DFT results

| compound | space group | method | remark | mean linear thermal expansion coefficient at 300 K [10⁻⁶/K] | mean Grüneisen parameter at 300 K | heat capacity at constant pressure at 300 K [J/(mol K)] | entropy at 298.15 K [J/(mol K)] | experimental value |
|---|---|---|---|---|---|---|---|---|
| RuSn | Pm-3m, #221 | r²SCAN | - | 9.584 | 2.279 | 48.98 | 69.02 | - |
| RbSiH3 | P21/m | PBEsol | doubtful | 57.65 | 1.510 | 79.80 | 108.85 | - |
| PdIn | R-3m, #166 | PET-OMAD-S (machine-learned potential) | - | 18.01 | 2.898 | 50.92 | 87.58 | - |
| B2 PdCu | Pm-3m | PET-OMAD-S (machine-learned potential) | - | 14.07 | 2.340 | 48.76 | 69.70 | - |
| CuAu-ordered AlGaN2 | - | r²SCAN | - | 3.231 | 0.807 | 64.84 | 51.20 | - |
| CuAgGa2O4 | P2/m, #10 | PBEsol | - | 7.420 | 1.190 | 159.20 | 177.68 | - |
| rock-salt KBr | Fm-3m | PET-OMAD-S (machine-learned potential) | - | 42.28 | 1.632 | 52.14 | 97.72 | linear thermal expansion coefficient = 43 10⁻⁶/K (293 to 333 K), Grüneisen parameter = 1.45 (298 K, thermodynamic Grüneisen parameter), heat capacity = 52.3 J/(mol K) (298 K), standard entropy = 96.41 J/(mol K) (B1, 298 K) |
| Zr2Si2SeS | P4mm, #99 | PET-OMAD-S (machine-learned potential) | - | 9.556 | 1.555 | 136.32 | 153.72 | - |
| Pd6HfSn | Fm-3m, #225 | r²SCAN | - | 11.60 | 2.541 | 198.48 | 304.32 | - |
| β-CsSiH3 | - | r²SCAN | doubtful | 53.65 | 1.447 | 80.25 | 121.50 | - |
| MgGeP2 (magnesium germanium diphosphide) | I-42d, #122 | r²SCAN | - | 4.078 | 0.535 | 86.80 | 100.52 | - |
| TaNi3 | Fmmm, #69 | r²SCAN | - | 8.432 | 1.886 | 95.28 | 119.16 | - |
| MgCdSi2As4 | I-4, #82 | PBEsol | - | 3.974 | 0.487 | 180.24 | 254.24 | - |
| SrPd2As2 | Fmmm, #69 | PBEsol | - | 16.41 | 2.172 | 125.85 | 206.85 | SrPd2As2 (I4/mmm): heat capacity = 124 J/(mol K) (300 K, relaxation calorimetry) |
| YOs2Si2 | I4/mmm, #139 | PET-OMAD-S (machine-learned potential) | - | 9.256 | 1.966 | 112.45 | 143.00 | - |
| Ca3GaO | Pm-3m, #221 | r²SCAN | - | 14.65 | 1.383 | 119.25 | 161.10 | - |